monoclinic Ni2Co (space group C2/m) by r2SCAN meta-GGA -> electric field gradient (EFG) Vzz at cobalt nuclei 1.55 ×10²¹ V/m², cobalt electric field gradient (EFG) asymmetry parameter 0.41, Co quadrupolar coupling magnitude 15.7 MHz, highest ν_NQR(Co) 3.31 MHz
LiF, neutral F vacancy, rock-salt, charge 0, unpaired electrons: 1 by RPA+ on r2SCAN's orbitals (remark: not checked against measurements) -> ΔEf referenced to half a gas-phase F2 molecule 7.55 eV
monoclinic AgCNS by MN15 -> calculated energy band gap 5.20 eV [experiment: AgCNS (C2/c): band gap = 3.4 eV (powder, nanostructure, diffuse reflectance)]
M'-LuTaO4 (space group P2/c), interstitial Lu by r2SCAN with HSE06 band edges -> no. of unpaired e⁻ (charge +3) 0.00, no. of unpaired e⁻ (charge +2) 1, no. of unpaired e⁻ (charge +1) 0.00, no. of unpaired e⁻ (charge 0) 1, no. of unpaired e⁻ (charge -1) 0.00
Ga4SnSb2Te (space group I-4) by r2SCAN+rVV10 -> atomic volume 29.0 Å³ per atom
Zn2OS (space group I-42d), holes by r2SCAN with spin–orbit coupling -> maximum PF/τ at room temperature 10 ×10¹⁰ W/(m K² s), maximum PF/τ at 600 K 35 ×10¹⁰ W/(m K² s), maximum PF/τ at 900 K 59 ×10¹⁰ W/(m K² s)
orthorhombic Al3RhY4 (space group Pmm2) by r2SCAN meta-GGA -> electric field gradient (EFG) Vzz at rhodium nuclei -7.22 ×10²¹ V/m², rhodium electric field gradient (EFG) asymmetry parameter 0.94
Cr3RhN (space group Pm-3m), (110) surface, ending in half a plane of Cr over CrRhN by r2SCAN meta-GGA -> work function Φ 3.79 eV
monoclinic CaB2O4 (space group Cc) by r2SCAN meta-GGA -> ΔHf -2.84 eV/atom [experiment: CaB2O4 (orthorhombic, Pbcn): formation enthalpy = -2031 kJ/mol]
rhombohedral MnK2GeF6 (space group R-3), biaxially strained by +1% in the (0001) plane by PBEsol+DMFT -> largest local d moment surviving at long times in the paramagnet 4.910 μ_B, highest instantaneous on-site magnetic moment of the d electrons 4.918 μ_B
Ga7AlS8 (space group P3m1), -0.5% uniaxial strain along [11-20] by r2SCAN+D3(BJ) -> ΔE vs. the undeformed cell 0.194 meV per atom, uniaxial stress (tension positive) -0.580 GPa
tetragonal InCuTe2 (space group I-42d), (1 0 1)-oriented surface, Te-terminated, with In beneath, from the bulk band edges by r2SCAN+rVV10 -> valence band maximum below the vacuum level 4.84 eV
cubic AlAgPdTi (space group F-43m) by r2SCAN meta-GGA -> reflectance (λ = 450 nm) 43 %, reflectance (λ = 550 nm) 41 %, reflectance (λ = 633 nm) 46 %, reflectance (λ = 650 nm) 48 %
triclinic CuGeF6 (space group P-1) by r2SCAN meta-GGA -> lowest zone-center optical phonon frequency (negative if imaginary) 119.5 cm⁻¹
tetragonal AuBr(001) covered by monoclinic As2Se3(010) by r2SCAN+rVV10 -> work per unit area to separate the interface into two free surfaces 0.24 J/m², shortest interfacial contact distance 3.50 Å, potential step due to the interface dipole 0.04 eV
orthorhombic Ta2CdO6 (space group Imm2) by GAM -> lowest zone-center optical phonon frequency (negative if imaginary) -132.9 cm⁻¹
monoclinic ReLi2H9 (space group Cm) by r2SCAN meta-GGA -> ΔE_hull 0.0 meV per atom, cohesion energy 2.90 eV/atom, density 3.55 g/cc, spin-orbit-corrected formation energy per atom -0.246 eV/atom
tetragonal ordered Mg0.5Cd0.25Zn0.25Se (space group P-4m2), biaxially strained by +2% in the (110) plane by DFT (PBEsol) -> lowest zone-center optical phonon frequency (negative if imaginary) 39.43 cm⁻¹, relative permittivity εr (electronic contribution, averaged over directions) 6.007, polarization-averaged long-wavelength refractive index 2.451
C4H4ON2S (space group P-1) by r2SCAN+rVV10 -> density-of-states mass of conduction electrons 2.9 m0, effective density of states in the conduction band at room temperature 1.2e+20 per cm³, energy separation between the two lowest conduction bands 0.08 eV, effective hole mass 4.7 m0, hole DOS mass mdh 7.2 m0, valence-band effective DOS at room temperature 4.9e+20 per cm³
AgVI4 (space group C2/m) by r2SCAN+U+rVV10 -> ΔHf -0.47 eV/atom
RbPaS3 (space group Pm-3m), interstitial Pa by r2SCAN+rVV10 with HSE06 band edges (remark: further charges may be stable) -> (+2/0) defect level above the top of the valence band 1.69 eV, (+2/0) defect level below the bottom of the conduction band 0.44 eV
rhombohedral Zn3Hf (space group R-3m) by r2SCAN meta-GGA -> ΔHf -0.23 eV/atom
monoclinic Y2SiO5(10-1) covered by cubic ErSb(100) by r2SCAN+rVV10 (remark: this method failed a lab check: work of separation) -> work per unit area to separate the interface into two free surfaces 0.74 J/m²
TaCo (space group Cmcm), (010) surface, 8.3 Å film by HSE06 hybrid DFT -> calculated energy band gap 0.00 eV
wurtzite AgBr (space group P6_3mc) by r2SCAN, of the electrons alone, at long wavelengths -> Δn 0.008, refractive index (RI) 1.990 [experiment: AgBr (Fm-3m): refractive index = 2.2 (infrared)]
CePu2PN5 (space group I4/mcm) by r2SCAN meta-GGA -> unscreened plasma frequency 0.37 eV, Fermi velocity vF (rms) 0.42 ×10⁵ m/s, electrical resistivity times electron MFP 177 ×10⁻¹⁶ Ω m², lowest plasma frequency ωp 0.32 eV, maximum plasma frequency 0.39 eV, product of resistivity and electron mean free path along the most favourable axis 168 ×10⁻¹⁶ Ω m²
orthorhombic AuLaOTe (space group Cmme) by r2SCAN meta-GGA -> electron effective mass me* along the a direction 0.39 m0, electron effective mass me* along the c direction 0.70 m0, electron effective mass along b 1.6 m0
rhombohedral Ba3SeO6 (space group R-3) by HSE06 hybrid DFT -> calculated min. direct gap 4.67 eV
monoclinic Na2S4O6·2H2O (space group C2), free carriers (electrons) by HSE06 with spin–orbit coupling -> Seebeck coefficient at room temperature and a carrier concentration of 1e+18 cm⁻³ -688 uV/K, Seebeck coefficient at room temperature and a carrier concentration of 1e+19 cm⁻³ -490 uV/K, Seebeck coefficient at room temperature and a carrier concentration of 1e+20 cm⁻³ -290 uV/K, Seebeck coefficient at room temperature and a carrier concentration of 1e+21 cm⁻³ -76 uV/K
C10H12Br4CoN2 (space group P-1) by r2SCAN+rVV10 -> VBM offset between the two spin channels 0.62 eV, onset of opposite-spin states above the bottom of the conduction band 0.03 eV
Na2NpF6 (space group P321) by r2SCAN+U -> unsigned on-site spin magnetic moment (Np, w/ SOC) 2.47 μ_B
C10H16O5 (space group P1), at 1 GPa by HSE06+BSE -> binding energy of the first direct exciton 1.694 eV, energy of the lowest optically active exciton 6.118 eV, real part of the complex refractive index at 589 nm with excitonic effects 1.697